Calculated properties

Formula	Symmetry	Case	Theory	Remark	Cell volume per atom [Å3/atom]	measured
MnHfO3	R-3	-	DFT (PBE)	-	12.4	-
PbF2	Fm-3m	at 10 GPa	r2SCAN meta-GGA	-	15.6	PbF2 (Fm-3m) at ambient pressure: volume 17.46 Å³/atom (diffraction)
tetragonal La1 Ru1 Si1	P4/nmm	-	r2SCAN meta-GGA	-	21.6	volume 20.92 Å³/atom (diffraction)
rhombohedral Ba1 Hg1 O2	R-3m	-	SCAN	-	24.0	Ba1 Hg1 O2 (P6322): volume 20.59 Å³/atom (diffraction)
hcp Al	-	-	EAM (force field)	-	17.0	Al (Fm-3m): volume 16.41 Å³/atom (diffraction)
B2 MgAg	-	+4.5% (001) biaxial strain	PBE+D3(BJ)	doubtful: the k-mesh, or the interpolation on it, may be too coarse	18.2	unstrained MgAg (Pm-3m): volume 18.00 Å³/atom (diffraction)
cubic Li1 Mg1 Rh1 Sn1	F-43m	-	DFT (PBEsol)	-	16.0	-
monoclinic Be1 Ge1 Na2 O4	Pc	-	DFT (PBE)	-	11.8	-
orthorhombic Au1 Sb4	Ccce	-	revPBE+D3(BJ)	-	25.8	-
trigonal Se1 Sn3 Te2	P-3m1	P = 1 GPa	r2SCAN meta-GGA	-	29.8	-
half-Heusler TiCoSb	F-43m	+1.2% biaxial strain in the (001) plane	rVV10	-	17.6	-
rhombohedral Ag1 Cl2 Cu1	R-3m	-	r2SCAN meta-GGA	-	24.9	-
hexagonal Eu1 Mo1 N2	P63/mmc	-	DFT (PBE)	-	12.2	-
rock-salt ScAs	-	+1% (001) biaxial strain	DFT (PBE)	-	20.9	unstrained ScAs (Fm-3m): volume 20.39 Å³/atom (diffraction)
orthorhombic Ca2 Li1 Si3	Fmmm	-	DFT (PBE)	-	21.3	Ca2 Li1 Si3 (Pnnm): volume 21.59 Å³/atom (diffraction)
monoclinic Al1 O5 Sr1 Ta1	C2/c	-	r2SCAN meta-GGA	-	13.3	-
orthorhombic Al4 As3 Bi4 In4 P1	Imm2	-	PET-OMat-S (machine-learned potential)	-	30.8	-
monoclinic I2 S6 Se2	Cm	-	r2SCAN+rVV10	-	32.7	-
hexagonal Ca1 Ga2	P63/mmc	-	r2SCAN+SOC	-	21.0	-
tetragonal Li1 Na1 S1	P4/nmm	-	r2SCAN meta-GGA	-	17.4	-
tetragonal Cl4 Co1 Cs5 F4	P4/mmm	-	r2SCAN meta-GGA	-	26.7	-
tetragonal C2 P1 Sc2	I4/mmm	-	DFT (PBE)	-	12.8	-
K2PdBr4	P4/mmm	+2% uniaxial strain along [001]	WC	-	33.9	unstrained K2PdBr4 (P4/mmm): volume 33.79 Å³/atom (diffraction)
hexagonal Na1 Te1	P63/mmc	-	r2SCAN+rVV10	-	31.6	-
Co6Ga2Se7S2	Cm	-	r2SCAN meta-GGA	-	21.4	-
M-type LuTaO4	-	-	r2SCAN meta-GGA	-	11.9	LuTaO4 (P2/c): volume 11.92 Å³/atom (diffraction)
monoclinic Br1 I1 Xe1	P21/c	-	r2SCAN+rVV10	-	46.7	-
monoclinic O2 Si1	Cc	P = 3 GPa	r2SCAN meta-GGA	-	13.4	O2 Si1 (Cc) at ambient pressure: volume 14.65 Å³/atom (diffraction)
hexagonal Bi1 K1 Zn1	P63/mmc	-	HSE06 hybrid DFT	-	34.1	-
trigonal Br1 Cl1 Pb1	P3m1	-	rev-vdW-DF2	-	33.2	-
hexagonal Al1 O3 Y1	P63cm	-	r2SCAN meta-GGA	-	11.7	Al1 O3 Y1 (P63/mmc): volume 12.34 Å³/atom (diffraction)
monoclinic Al1 C2 Li1 N4	C2/m	-	r2SCAN meta-GGA	-	9.8	-